Crystal & Space group & Case & Theory & Remark & Computed band gap [eV] & observed \\
\hline
MoPt₉In₂ & No. 123 & - & r2SCAN meta-GGA & - & 0.0 & - \\
La3YLu2O9 & P3m1 & -3% biaxial strain in the (10-10) plane, other dimensions held & r2SCAN meta-GGA & - & 4.1 & - \\
LiNi₂GaO₄ & No. 65 & - & r2SCAN+U & - & 3.6 & - \\
VClBr₃ & No. 31 & at 4 GPa & sX-LDA & - & 1.6 & - \\
Ta₁₀Nb₃ & No. 2 & - & BEEF-vdW & - & 0.0 & - \\
Y₃Rh₂In & No. 123 & - & r2SCAN+rVV10 & - & 0.0 & - \\
cadmium selenide (CdSe) & No. 194 & started as NiAs type & HSE06+D3(BJ) & - & 1.0 & CdSe (phase not stated): band gap 1.73 eV (bulk (large) crystals) \\
1T-titanium diselenide & - & +1.2% uniaxial strain along [11-20] & N12-SX & - & 0.0 & unstrained TiSe2 (P-3m1): band gap 0.07 eV \\
Hf₅In & No. 65 & - & r2SCAN meta-GGA & - & 0.0 & - \\
Sr₃LaMn₂W₂O₁₂ & No. 1 & - & HSE06 hybrid DFT & - & 1.3 & - \\
HZnOF & No. 62 & +4.5% shear strain between [100] and [010] & GGA-PBEsol & - & 2.6 & unstrained HZnOF (Pna21): optical gap 3.6 eV (298 K, direct transition assumed in Tauc analysis, UV-Vis Tauc plot) \\
SbB₄Br₄ & No. 126 & - & HSE06 hybrid DFT & - & 2.2 & - \\
H₂SeBr₆ & No. 15 & - & r2SCAN+rVV10 & - & 2.4 & - \\
C₁₅H₅BBr₆F₂N₂ & No. 15 & - & r2SCAN+rVV10 & - & 1.6 & - \\
C₁₈H₂₀B₂F₆MnN₁₂Sb & No. 2 & - & HSE06 hybrid DFT & - & 3.5 & - \\
titanium(IV) chloride (TiCl₄) & No. 14 & - & B3LYP & it relaxed far from the starting structure & 5.3 & - \\
Ta4Mo & I4/mmm & (101) surface, 9.5 Å film & HSEsol & - & 0.0 & - \\
barium metatantalate (BaTa₂O₆) & No. 63 & - & HSE06 hybrid DFT & - & 4.6 & BaTa2O6 (orthorhombic): band gap 4.1 eV \\
AgAl₂O₂(AsO₄) & No. 15 & - & HSE06 hybrid DFT & - & 4.0 & - \\
ZrNbMoS₅ & No. 2 & - & r2SCAN+rVV10 & - & 0.0 & - \\
HgAsS2Br & P21/m & - & HSE06 hybrid DFT & - & 1.6 & - \\
Pb₃SnO₆ & No. 148 & at 1.5 GPa & GLLB-SC & - & 1.8 & - \\
BaMg₅Si₂ & No. 71 & - & r2SCAN meta-GGA & - & 0.0 & - \\
LaCu₂O₄ & No. 88 & - & HSE06 hybrid DFT & - & 1.8 & - \\